According to r2SCAN, BaZn3Ga2 (space group C2/m) has a N(EF) of 0.26 per eV per atom. At the r2SCAN level, Al2La2Pd3Pt (space group P3m1) shows a bulk modulus B0 of 94 GPa. According to r2SCAN, RhIr4 (space group I4/m) has an average volume per atom of 14 A^3/atom. According to r2SCAN+rVV10, Nb2Rb3S11 (space group P21/c) has an average volume per atom of 27 A^3/atom. When it is measured, the volume is 27.43 Å³/atom (diffraction). At the r2SCAN+rVV10 level, Br8ClNb2 (space group P-1) shows a magnitude of CQ(Cl) of 28.7 MHz and a highest nuclear quadrupole resonance frequency of chlorine of 15.2 MHz. At the r2SCAN with HSE06 band edges level, a hydrogen interstitial in trilithium heptaphosphide (space group P212121) (in the growth that favours it most) (remark: further charges may be stable) shows a ΔHf (EF = E_VBM + Eg/2) of 1.48 eV. At the r2SCAN level, Se4Ta2Ti (space group C2/m) shows a d ln μ/d ln V of the magnetic moment μ of 1.10 and a bulk modulus of 92.3 GPa. According to r2SCAN, a (0001) slab of Be3Ti2Zn (space group P63/mmc) has an E_surf of 2.3 J/m². At the PET-MAD-S 1.6+D3(BJ) (machine-learned potential) level, MoN2Zn (space group P63/mmc) (+1.5% biaxial strain in the (10-10) plane, other dimensions held) (remark: without LO-TO splitting) shows a top zone-centre optical mode of 737 cm-1. According to r2SCAN with HSE06 band edges, a hydrogen interstitial in lithium peroxide (space group P-62m) (in equilibrium with the phases into which the crystal would decompose) (remark: further charges may be stable) has a defect formation energy ΔHD,q (q = +1, EF = EV) of 1.41 eV, a defect formation energy ΔHD,q (q = 0, EF = EV) of 1.01 eV and a defect formation energy ΔHD,q (q = -1, EF = EV) of 2.56 eV. According to r2SCAN, La3Fe7Al2 (space group R-3m) has a smallest iron–iron separation d_min of 2.51 angstrom, a minimum Fe–Al interatomic distance of 2.56 angstrom, a minimum La–Fe interatomic distance of 3.08 angstrom and a minimum La–Al interatomic distance of 3.10 angstrom. According to BEEF-vdW, C7Si9 (space group R3m) (at 1 GPa) (remark: doubtful) has a DOS within ~0.4 eV of EF of 0.233 states/eV per atom. At the WC level, LaAg2Au2In (space group Imm2) (remark: doubtful: it includes the strain energy of another functional's geometry) shows a ΔH_mix relative to LaAg4In (F-43m) and LaAu4In (F-43m) of -27.10 meV/atom. At the r2SCAN level, Pb4SSe2Te (space group F222) shows a unit-cell parameter a of 8.824 angstrom, a lattice constant b of 8.825 angstrom, a unit-cell parameter c of 12.44 angstrom, a D_calc of 7.860 g/cm³, an average nearest-neighbor distance ⟨dNN⟩ of 3.038 angstrom and a minimum first-shell distance around S of 3.011 angstrom. At the r2SCAN level, IrRh2Ti (space group P4/mmm) shows an electric field gradient Vzz at Ti of 0.74 ×10²¹ V/m², a η of the EFG at Ti of 0.00, a magnitude of CQ(Ti) of 4.39 MHz, a highest nuclear quadrupole resonance frequency of titanium of 0.941 MHz, an electric field gradient Vzz at Rh of -2.89 ×10²¹ V/m² and a η of the EFG at Rh of 0.25. According to r2SCAN with HSE06 band edges, a vanadium interstitial in Bi4O11V2 (space group P-1) (remark: further charges may be stable) has a (4+/5+) defect level above the top of the valence band of 2.16 eV. At the r2SCAN with HSE06 band edges level, substitutional nitrogen on the sulfur site in cubic ZIS (in the growth that favours it most) shows a ΔHf (EF = E_VBM + Eg/2) of 2.88 eV. According to r2SCAN, BGO (space group I-43d) has a maximum directional lattice thermal conductivity at 300 K from the Boltzmann transport equation with r2SCAN of 1.93 W/(m K). At the HISS level, Au2BaGe (space group P63/mmc) shows a theoretical Eg of 0.0 eV. According to r2SCAN+U, MgNiPdF6 (space group P42nm) (at 300 K) has a lattice thermal conductivity of 7.9 W/(m K), a lattice thermal conductivity κl in the absence of isotopic disorder of 8.0 W/(m K), a polycrystalline lattice thermal conductivity (100 nm grain size) of 5.7 W/(m K), a lattice component of thermal diffusivity of 2.7 mm²/s, a ρc_v of 2.91 MJ/(m³ K) and a heat-capacity-weighted anharmonic linewidth-to-frequency ratio in percent of 1.6. According to r2SCAN+rVV10 and r2SCAN, tin(II) sulfide (space group Cmc21) (remark: signs depend on the cell's orientation) has a piezoelectric coefficient d15 of -25.0 pC/N, a piezoelectric coefficient d24 of 40.8 pC/N, a piezoelectric coefficient d31 of 37.4 pC/N, a piezoelectric coefficient d32 of 11.0 pC/N and a piezoelectric coefficient d33 of -88.2 pC/N. At the r2SCAN with HSE06 band edges level, the PdSn4/GaN(000-1) contact (remark: this method failed its lab check) shows an n-type barrier height of 1.48 eV and a p-type barrier height of 1.67 eV. According to r2SCAN+rVV10, C4H5EuN2O7S (space group P21/c) has an average volume per atom of 10 A^3/atom. As measured, it has a volume of 10.64 Å³/atom (293 K, diffraction). At the r2SCAN level, Al2Ba2F11K (space group I4/mmm) shows an effective mass of electrons of 0.61 m_e. According to r2SCAN+rVV10, a-InGeSe (atomic ratio In:Ge:Se = 10:38:52) (remark: a learned potential made the glass) has a material density of 5.04 g/cm³. According to r2SCAN, Ca8PdSn2 (space group C2/m) has an average volume per atom of 31 A^3/atom. According to r2SCAN+rVV10, Pr2BC (space group C2/m) has a high-frequency edge of the phonon DOS of 1170 cm-1, an average phonon frequency ⟨ω⟩ of 323 cm-1, an equivalent Debye temperature for the first phonon frequency moment of 619 K, a largest phonon band gap of 382 cm-1, a vibrational energy at 0 K of 60.0 meV/atom and a constant-volume specific heat (Cv, 298 K) of 0.261 J g⁻¹ K⁻¹. At the r2SCAN level, Fe2Hf3Si3 (space group Cmcm) shows an E_form of -0.7 eV per atom. According to r2SCAN+rVV10 with HSE06 band edges, a vacant magnesium site in ordered Mg0.5Cd0.5Te (space group Cm) (site 2a at 0.25 0 0.75) (remark: further charges may be stable) has a (2-/1-) defect level above the top of the valence band of 1.06 eV and a (2-/1-) defect level below the bottom of the conduction band of 1.33 eV. At the EV93 level, Ga4NP3 (space group P3m1) shows a spectral reflectance at 589 nm of 27.89 %, a n at 589 nm of 3.225, an absorption index k at 589 nm of 0.200, a n at 193 nm of 1.816 and an absorption index k at 193 nm of 2.769. At the r2SCAN with spin–orbit coupling level, Sc2Te3 (space group Fddd) (remark: The undoped crystal's own electrons and holes change the coefficient by 10 μV/K or more up to 10¹⁹ per cm³ at 300 K, up to 10²⁰ at 600 K and up to 10²⁰ at 900 K, and the second set's often at heavier doping and lower temperature too. Those values, of which some even have their sign reversed, hang on the overlap, and on giving electrons and holes the same relaxation time. r2SCAN can close a real gap. HSE06 gives these bands a gap of 0.26 eV) shows a thermopower S (undoped, T = 300 K) of -17 uV/K, a thermopower S (undoped, T = 600 K) of -16 uV/K and a thermopower S (undoped, T = 900 K) of -13 uV/K. At the rev-vdW-DF2 level, caesium oxide (space group R-3m) shows a theoretical Eg (direct) of 1.462 eV.